Simulation summary

## Na2CuP2O7 (C2/c)
r2SCAN shifted to the HSE06 gap results
refractive index (589 nm, 4° from c): 1.57
refractive index at 589 nm for light polarized almost perpendicular to the bc plane: 1.60
index of refraction for b-polarized light (589 nm): 1.60

## CaMgPt (Pnma)
r2SCAN meta-GGA results
F_vib including zero-point energy at 50 K: 29 meV/atom
F_vib including zero-point energy at 100 K: 24 meV/atom
F_vib including zero-point energy at 200 K: 3 meV/atom
F_vib including zero-point energy at 298 K: -29 meV/atom
F_vib including zero-point energy at 600 K: -171 meV/atom
F_vib including zero-point energy at 1000 K: -418 meV/atom

## Hg2Zn2S3Se (Pm), neutral S vacancy (site 3 of 3), 32-atom cell
evGW0@PBEsol results
calculated widest DOS gap near the Fermi level E_F: 1.966 eV
calculated energy gap between occupied and unoccupied states: 1.966 eV

## Mn3Ni4Sn (R-3m)
r2SCAN meta-GGA results
remark: metallic, and in good metals electrons carry most of the heat
B/G ratio: 2.83
longitudinal wave velocity: 5.18 km s⁻¹
transverse elastic wave velocity v_t: 2.54 km s⁻¹
average acoustic velocity: 2.85 km s⁻¹
Θ_D: 360 K
minimum lattice thermal conductivity: 1.0 W m-1 K-1

## Zr3PbC2 (P63/mmc)
r2SCAN meta-GGA results
mean atomic volume: 16.8 Å3/atom

## Fm-3m K2SiF6 (110) on a Fd-3m Si (110) substrate
r2SCAN+rVV10 results
interfacial work of separation: 0.242 J m⁻²
minimum interfacial distance: 1.87 Å
interface dipole (ID): -1.57 eV

## Cs3Rb(TeO3)2 (P-3m1)
HSE06 hybrid DFT results
calculated bandgap: 4.65 eV

## ScSnNbO6 (P4_2nm)
r2SCAN meta-GGA results
remark: signs depend on the cell's orientation
piezoelectric modulus e15: 0.41 C/m²
piezoelectric modulus e31: 0.60 C/m²
piezoelectric modulus e33: 0.14 C/m²

## Os3B (R-3c)
r2SCAN meta-GGA results
calculated density: 19.23 g cm⁻³
energy of cohesion: 7.26 eV atom⁻¹
electronic DOS g(E_F): 1.031 per eV per atom

## Rh3Pt3Au2Zn4 (I4/mmm)
r2SCAN meta-GGA results
formation enthalpy: -0.32 eV atom⁻¹

## Cd3HgSe4 (P-43m)
GAM results
remark: without LO-TO splitting
highest phonon wavenumber at q = 0 (without LO–TO splitting): 153 cm-1

## GdPdBi (F-43m)
B3LYP results
site-resolved spin magnetic moment of Gd: 7.06 μB

## LuRuH4 (Ama2)
r2SCAN meta-GGA results
ε″ (interband, 0.5 eV): 0.78
ε″ (interband, 0.75 eV): 1.7
ε″ (interband, 1 eV): 3.0
ε″ (interband, 1.25 eV): 2.8
ε″ (interband, 1.5 eV): 2.2
ε″ (interband, 2 eV): 4.8

## lithium phosphate (I-42m)
DD-r2SCANH results
calculated bandgap: 10.34 eV
experiment: Li3PO4 (Pnma): optical gap 8.16 eV (single crystal, 293 K, optical absorption edge at K = 100 cm-1)

## FeCoPt2Ni3 (P2/m)
r2SCAN meta-GGA results
remark: doubtful: it includes the strain energy of another functional's geometry
formation enthalpy: -0.03 eV atom⁻¹

## Ti4In3 (P63/m)
r2SCAN meta-GGA results
average Bader volume of Ti: 15.0 Å3
average Bader volume of In: 24.8 Å3

## LaAu3In4 (P4/mmm)
r2SCAN meta-GGA results
ε_1 at 633 nm: -4.8
optical dielectric constant (imaginary part, 633 nm): 23

## barium cadmium tantalate (P-3m1), point defect K_{Ba}, Wyckoff position 2d (1/3, 2/3, 0.34), most favorable growth conditions for the defect
r2SCAN with HSE06 band edges results
defect formation energy of the +1 charge state for E_F at the valence band edge: 0.60 eV
defect formation energy of the -1 charge state for E_F at the valence band edge: 2.12 eV

## Ba4AlSn3 (Pmm2)
r2SCAN meta-GGA results
Al magnetic moment: 0.10 μB

## half-Heusler titanium nickel tin (F-43m)
r2SCAN meta-GGA results
average phonon frequency of the Ti atoms: 226 cm-1
average phonon frequency of the Ni atoms: 213 cm-1
average phonon frequency of the Sn atoms: 152 cm-1

## Dy3Ag4Sn4 (Immm)
r2SCAN meta-GGA results
mean atomic volume: 23.0 Å3/atom

## C12H14I2N2 (P2_1/c)
r2SCAN+rVV10 results
energy above the hull (EAH): 192 meV/atom
energy of cohesion: 4.66 eV atom⁻¹
calculated density: 2.13 g cm⁻³
formation energy per atom including spin-orbit coupling: -0.071 eV atom⁻¹

## V2B (I4/mcm)
r2SCAN meta-GGA results
compression modulus: 255 GPa

## Ba2AgInO4 (P4/mmm)
r2SCAN meta-GGA results
average Bader charge of Ag: 0.29 e
average Bader charge of Ba: 1.54 e
average Bader charge of In: 1.96 e
average Bader charge of O: -1.34 e